{"compound": "Ba2ZrRuO6", "space_group": "No. 12", "method": "LDA", "remark": "doubtful", "volume [Å³/atom]": 13.5}
{"compound": "TlBaLaBr6", "space_group": "No. 174", "method": "r2SCAN+rVV10", "volume [Å³/atom]": 31.2}
{"compound": "fluorite-type lutetium dihydride", "space_group": "No. 225", "system": "biaxial ε∥ = +1.5%, (001) plane", "method": "PET-MAD-S 1.6 (machine-learned potential)", "lowest optical phonon at the zone centre (negative if imaginary) [cm⁻¹]": 1028}
{"compound": "rhombohedral bismuth triiodide", "space_group": "No. 148", "system": "2D sheet, 4 monolayers", "method": "PET-OMAD-S+D3(BJ) (machine-learned potential)", "cleavage energy [J/m2]": 0.37}
{"compound": "ordered NbAs0.5P1.5", "space_group": "No. 8", "method": "PBEsol", "density [g/cm³]": 6.055, "mean distance to the nearest neighbour [Å]": 2.492, "lattice constant a [Å]": 8.924, "lattice constant b [Å]": 3.264, "lattice constant c [Å]": 7.584, "β of the conventional cell [°]": 118.6}
{"compound": "K3AgCl4", "space_group": "No. 221", "method": "PET-OMAD-S (machine-learned potential)", "energy of formation [eV/atom]": -1.53}
{"compound": "graphite (C)", "space_group": "P63/mmc", "method": "rev-vdW-DF2", "bulk modulus [GPa]": 161, "expt.": "bulk modulus = 33.7 GPa (graphite, 298 K, isothermal)"}
{"compound": "Tl2HgGeS4", "space_group": "I-42m", "method": "r2SCAN+rVV10", "hole mass in the heaviest direction [mₑ]": 3.16, "holes' distance to the next band at their edge [eV]": 0.99, "electrons' least distance to the next band, among the states near their edge [eV]": 1.08, "holes' least distance to the next band, among the states near their edge [eV]": 0.71}
{"compound": "Suzuki-type Li6FeCl8", "method": "r2SCAN+U", "density [g/cm³]": 2.35, "energy above competing phases [meV/atom]": 2}
{"compound": "manganese metagermanate", "space_group": "No. 51", "method": "r2SCAN+U", "density [g/cm³]": 5.67, "energy above competing phases [meV/atom]": 67, "expt.": "MnGeO3 (orthopyroxene, Pbca): density = 4.777 g/cm³ (calculated from lattice constants, X-ray diffraction)"}
{"compound": "YZrS", "space_group": "P4/nmm", "method": "r²SCAN", "volume [Å³/atom]": 22.6}
{"compound": "wurtzite SiGe", "space_group": "P63mc", "method": "WC", "calculated band gap [eV]": 0.36, "expt.": "Si0.5Ge0.5 (alloy, amorphous): optical gap = 1.43 eV (film, hydrogenated a-Si,Ge:H, about 50 at.% Ge, magnetron sputtered, Tauc plot)"}
{"compound": "fluorite-type silica", "method": "PBE", "calculated smallest direct gap [eV]": 2.010, "expt.": "SiO2 (P42/mnm): optical gap = 8.75 eV (single crystal, 290 K, optical absorption threshold)"}
{"compound": "YScS2", "space_group": "No. 166", "system": "pair: Sc Y", "method": "a learned potential", "cost of the cheapest exchange of two atoms by a learned potential, in cells that it relaxed and DFT didn't [eV]": 0.11, "height of the lowest other order in the smallest cells, or in any if it lies clearly below the crystal, by a learned potential, in cells that it relaxed and DFT didn't [meV per atom]": 1}
{"compound": "VMn2", "space_group": "No. 139", "method": "PBE", "energy of formation [eV/atom]": -0.07}
{"compound": "FeCrO2(OH)2", "space_group": "Pm", "method": "r2SCAN+rVV10", "energy of formation [eV/atom]": -1.69}
{"compound": "Bi2S3", "space_group": "R-3m", "method": "r2SCAN+rVV10", "static permittivity": 54.3, "expt.": "Bi2S3 (Pnma): static permittivity = 100 (single crystal)"}
{"compound": "cesium copper tribromide", "space_group": "No. 140", "method": "HSEsol", "volume [Å³/atom]": 29.9, "expt.": "CsCuBr3 (C2221): volume = 30.98 Å³/atom (diffraction)"}
{"compound": "spinel ZnSc2Te4", "method": "HSE06", "calculated least direct gap [eV]": 0.19}
{"compound": "Ra2SrTeF4", "space_group": "No. 123", "method": "r2SCANh", "energy of formation [eV/atom]": -3.64}
{"compound": "ThCoGa4", "space_group": "Cmcm", "method": "r²SCAN", "bulk modulus [GPa]": 109}
{"compound": "HoNiGe3", "space_group": "No. 65", "method": "r²SCAN", "energy given off on taking up O2 [eV per molecule]": 9.83, "mass that the first step takes up as O2 [%]": 2.7}
{"compound": "TaNbMo2", "space_group": "P4/mmm", "method": "PBEsol", "lowest optical phonon at the zone centre (negative if imaginary) [cm⁻¹]": 121.2, "resistivity from phonons at 300 K (in the basal plane) [μΩ cm]": 4.402, "electrons' mean free path at 300 K [nm]": 15.86}
{"compound": "ordered AlP0.75As0.25", "space_group": "No. 115", "system": "fixed Ga4P3As cell", "method": "HSE06@PBE", "calculated smallest direct gap [eV]": 2.167}